Calculated properties

## KTbS₂ (potassium terbium sulfide) (R3̄m), S self-interstitial
r²SCAN+rVV10 with HSE06 band edges results
remark: further charges may be stable; 4f levels left out
(+2/+1) level relative to the valence band maximum: 0.41 eV
(+2/+1) level's depth below the conduction band minimum: 2.78 eV
(+1/0) level relative to the valence band maximum: 0.47 eV
(+1/0) level's depth below the conduction band minimum: 2.73 eV
(0/-2) level relative to the valence band maximum: 3.00 eV
(0/-2) level's depth below the conduction band minimum: 0.19 eV

## CaLaMnFeO₆ (Pc)
r²SCAN+U results
net magnetic moment μ: 0.80 μ_B/atom

## V3FeRu2 (P4/mmm)
DFT-r2SCAN results
unscreened Drude plasma frequency ħω_p: 4.23 eV
minimum Drude plasma frequency over polarization directions: 3.66 eV
lowest plasmon energy: 11.03 eV
solar absorptance of an opaque sample: 38 %
visible light transmission (VLT) through a 10 nm film: 13 %
bandwidth of hyperbolic dispersion: 0.00 eV

## ordered Zr₀.₅Ti₀.₅RuRhAl (P4̄m2)
DFT-HSE06 results
computed smallest direct band-gap energy Eg,dir: 0.36 eV
calculated density: 8.64 g/cm³
decomposition energy ΔEd (compound minus competing phases): 11 meV per atom

## LaCuO₃ (lanthanum copper oxide) (R3̄c)
BEEF-vdW results
atomic volume: 12.0 A^3/atom
measured: volume = 11.54 Å³/atom (diffraction)

## TcCl₂F₅ (P1̄)
r²SCAN+rVV10 results
magnitude of the Cl quadrupole coupling constant: 107 MHz
frequency of the uppermost Cl NQR line: 53.7 MHz

## BaSc(AsO₄)₂ (C2/m)
DFT-HSE06 results
computed smallest direct band-gap energy Eg,dir: 2.88 eV

## Y₂Hf₂O₇ pyrochlore, (111) facet
DFT-r2SCAN results
remark: may be polar
surface energy σ: 1.60 J/m²

## ferroelectric LiNbO3 (R3c), Si substituting for Li, 1 in 8
DFT-r2SCAN results
net spin magnetisation per cell: 3 Bohr magnetons
largest atomic spin magnetic moment: 0.267 Bohr magnetons

## YS2 (Immm)
HSEsol results
median photon energy hν for optical transitions: 6.427 eV

## columbite-type MgV₂O₆ (Pbcn), vanadium self-interstitial
r²SCAN with HSE06 band edges results
remark: further charges may be stable
emission bandwidth at room temperature for hole capture by a center of charge +4: 0.60 eV

## SiPoO4 (I41/amd)
DFT-r2SCAN results
calculated density: 6.72 g/cm³
decomposition energy ΔEd (compound minus competing phases): 31 meV per atom
cohesive energy per atom: 5.06 eV per atom

## P42/nmc Zn3P2(100) on I-42d CuInS2(110)
r²SCAN+rVV10 results
work of separation: 1.47 J/m²
shortest film–substrate distance: 2.27 angstrom
interface dipole barrier: -0.124 eV

## Pm3Sc3Tl2C2 (R-3m)
DFT-r2SCAN results
modulus of rigidity (G): 66.8 GPa
Young's modulus (Y): 159 GPa

## Co₂Rh intermetallic (C2/m)
DFT-r2SCAN results
elastic stiffness constant C44: 135 GPa
elastic stiffness constant C55: 89.4 GPa
elastic stiffness constant C66: 127 GPa
elastic stiffness constant C15: -38.8 GPa
elastic stiffness constant C25: 20.7 GPa
elastic stiffness constant C35: 33.2 GPa

## LuMoO₄Cl (P1̄)
DFT-r2SCAN results
energy separation between the two highest valence bands: 0.12 eV